Simulation summary

Within PBEsol, orthorhombic Ga$_{2}$SeTe$_{3}$Tl$_{2}$ (Fmm2) is found to have a G$_{VRH}$ of 15.72 GPa, a VRH Young's modulus of 39.96 GPa, a frequency of the highest optical mode at Γ in the computed cell of 239.4 1/cm, a mixing enthalpy with respect to I4/mcm TlGaTe$_{2}$ and I4/mcm TlGaSe$_{2}$ of 8.016 meV per atom, a polycrystalline Poisson's ratio ν (Hill average) of 0.271 and a polycrystalline longitudinal sound velocity of 2.611 km/s.
In the lab, Cs2AgBiCl6 (Fm-3m) shows a volume of 31.43 Å³/atom (293 K, diffraction). Within MS2, Cs2AgBiCl6 double perovskite (Fm-3m) is found to have a mean atomic volume of 31.6 A^3/atom.
Experiment gives Mg0.5Zn0.5 (oP4 (AuCd type), Pmma) a band gap of 0 eV (a metal, no gap). Within r²SCAN, hexagonal ordered Mg$_{0.5}$Zn$_{0.5}$ (P6$_{3}$/mmc) is found to have a calculated bandgap of 0.00 eV.
CdWCl6 (P-6m2) (no spin) was studied in r²SCAN+D4, where its crystallographic density D$_{x}$ equals 3.03 g/cm3.
Within r²SCAN, Sb3O4Cl (P2/c) is found to have a formation energy from the elements of -1.37 eV atom⁻¹.
An ultrathin sheet of tetragonal MoO$_{10}$SiV$_{2}$ (P$\bar{4}$) (2 layers thick) was studied in PET-MAD-S 1.6+D3(BJ) (machine-learned potential), where its cleaving energy equals 0.60 J m⁻².
Zn(CN)(NH2) (Pmc21) was studied in r²SCAN+rVV10, where its formation energy from the elements equals -0.18 eV atom⁻¹.
Within r²SCAN+U, rhombohedral sodium copper manganese oxide NaCuMn$_{2}$O$_{6}$ (R3) (remark: the magnetic order is undecided) is found to have a maximum local magnetic moment of 2.68 μB and a magnetization of 0.39 T.
Experimentally, unstrained NiAs (P63/mmc) has a volume of 14.07 Å³/atom (diffraction). Within CHGNet 0.3.0 (machine-learned potential), nickeline (NiAs) (P63/mmc) (+1.5% uniaxial strain along [0001]) is found to have a mean atomic volume of 14.4 A^3/atom.
tetragonal yttrium titanium niobium oxide YTi$_{2}$NbO$_{8}$ (I$\bar{4}$) was studied in LDA (remark: doubtful), where its average electron effective mass equals 1.56 m0.
Within PBEsol, monoclinic AsGePSn (Cm) is found to have a density of states N(E) averaged over approximately E$_{F}$ ± 0.4 eV of 0.271 states/eV per atom.
In experiments on ThAs2 (P4/nmm), the volume is 23.86 Å³/atom (diffraction). Within r²SCAN+rVV10, tetragonal thorium diarsenide (I4/mmm) is found to have a mean atomic volume of 23.9 A^3/atom.